DFT results

crystal  space group  system  method  result  measured
Nb3Cr3C  Fd-3m, #227  tantalum-on-niobium substitution, 1 in 12  DFT-r2SCAN  a-axis lattice constant 11.49 angstrom; average bond length at the dopant site (2 nearest neighbors) 2.169 angstrom; relative change in volume per atom -0.124 %  -
HgI  I4/mmm  -  HSE06+D3  a-axis lattice constant 5.044 angstrom; length of lattice vector c 11.70 angstrom; mass density 7.306 g cm⁻³; mean nearest-neighbour (NN) spacing 2.679 angstrom; smallest first-neighbour distance of mercury 2.625 angstrom; distance from mercury to the furthest atom in its first coordination sphere 2.733 angstrom  a = 4.93, c = 11.63 Å (HgCl type), density = 7.7 g/cm³ (tetragonal, X-ray density)
pyrochlore calcium pyrotantalate  -  rhenium-on-calcium substitution, 1 in 8  DFT-HSE06  a-axis lattice constant 10.44 angstrom; average bond length at the dopant site (2 nearest neighbors) 2.048 angstrom; relative change in volume per atom 0.240 %  -
InAl2NP2  P3m1, #156  at 8 GPa  DFT-r2SCAN  a-axis lattice constant 3.669 angstrom; length of lattice vector c 8.946 angstrom; mass density 3.897 g cm⁻³; mean nearest-neighbour (NN) spacing 2.123 angstrom; smallest first-neighbour distance of phosphorus 2.276 angstrom; distance from phosphorus to the furthest atom in its first coordination sphere 2.477 angstrom  -
Cd4HgS4Se  P1, #1  antimony-on-sulfur substitution (site 4 of 4), 1 in 16  DFT-r2SCAN  a-axis lattice constant 4.208 angstrom; b 5.986 angstrom; length of lattice vector c 11.15 angstrom; average bond length at the dopant site (4 nearest neighbors) 2.730 angstrom; relative change in volume per atom 1.493 %  -
KNa2SbCl6  R3  Sr substituting for Na (site 1 of 2), 1 in 8  DFT-PBEsol  a-axis lattice constant 7.217 angstrom; length of lattice vector c 19.08 angstrom; average bond length at the dopant site (6 nearest neighbors) 2.851 angstrom; relative change in volume per atom 2.003 %  -
Mg2Hg2ZnS5  R3m  -  DFT-HSE06  a-axis lattice constant 4.045 angstrom; length of lattice vector c 49.58 angstrom; mass density 4.788 g cm⁻³; mean nearest-neighbour (NN) spacing 2.455 angstrom; smallest first-neighbour distance of magnesium 2.449 angstrom; distance from magnesium to the furthest atom in its first coordination sphere 2.458 angstrom  -
TiCoSi  P4/nmm, #129  -  DFT-r2SCAN  a-axis lattice constant 3.602 angstrom; length of lattice vector c 6.072 angstrom; mass density 5.687 g cm⁻³; mean nearest-neighbour (NN) spacing 2.397 angstrom; smallest first-neighbour distance of silicon 2.290 angstrom; distance from silicon to the furthest atom in its first coordination sphere 2.290 angstrom  -
LuCoC2  Amm2, #38  -  vdW-DF3-opt2  a-axis lattice constant 3.411 angstrom; b 4.457 angstrom; length of lattice vector c 5.917 angstrom  a = 3.421, b = 4.488, c = 5.989 Å (295 K, powder X-ray diffraction, on the paper's own axes)
HgBiSb  C2/m  -  DFT-PBEsol  a-axis lattice constant 6.249 angstrom; b 6.249 angstrom; length of lattice vector c 9.074 angstrom; mass density 9.960 g cm⁻³; mean nearest-neighbour (NN) spacing 2.960 angstrom; conventional-cell β 90.48 degrees  -
Sr3SnTe4  Pmm2  -1% uniaxial strain along [001]  DFT-HSE06  a-axis lattice constant 4.686 angstrom; b 13.30 angstrom; length of lattice vector c 4.677 angstrom; mass density 5.081 g cm⁻³; mean nearest-neighbour (NN) spacing 3.240 angstrom; smallest first-neighbour distance of tin 3.079 angstrom  -
Sr2Cu3O5  Cmmm  +1.6% uniaxial strain along [100]  DFT-r2SCAN  a-axis lattice constant 3.978 angstrom; b 19.17 angstrom; length of lattice vector c 3.469 angstrom; mass density 5.597 g cm⁻³; mean nearest-neighbour (NN) spacing 2.040 angstrom; smallest first-neighbour distance of copper 1.876 angstrom  Sr2Cu3O5 (Cmmm): a = 3.929 Å (290 K, powder X-ray diffraction, on the paper's own axes)
SrCa6Mg2  P4/mmm, #123  lanthanum-on-calcium substitution (site 2 of 3), 1 in 24  DFT-r2SCAN  a-axis lattice constant 5.288 angstrom; length of lattice vector c 13.18 angstrom; average bond length at the dopant site (12 nearest neighbors) 3.887 angstrom; relative change in volume per atom -0.246 %  -
Hf2TaS3Te3  -  P substituting for Te (site 2 of 3) in a sheet, 1 in 9  DFT-r2SCAN  a-axis lattice constant 3.697 angstrom; b 19.21 angstrom; thickness t measured between outermost atomic centres 3.908 angstrom; average bond length at the dopant site (3 nearest neighbors) 2.470 angstrom; relative variation of the area per atom -0.263 %  -
Pb3HgTe4  P4/mmm, #123  -  DFT-r2SCAN  a-axis lattice constant 4.548 angstrom; length of lattice vector c 12.90 angstrom; mass density 8.289 g cm⁻³; mean nearest-neighbour (NN) spacing 3.187 angstrom  -
In4Al2PSb5  P3m1, #156  -3% biaxial strain in the (0001) plane  DFT-r2SCAN  a-axis lattice constant 4.318 angstrom; length of lattice vector c 22.44 angstrom; mass density 5.283 g cm⁻³; mean nearest-neighbour (NN) spacing 2.672 angstrom; smallest first-neighbour distance of indium 2.563 angstrom; distance from indium to the furthest atom in its first coordination sphere 2.823 angstrom  -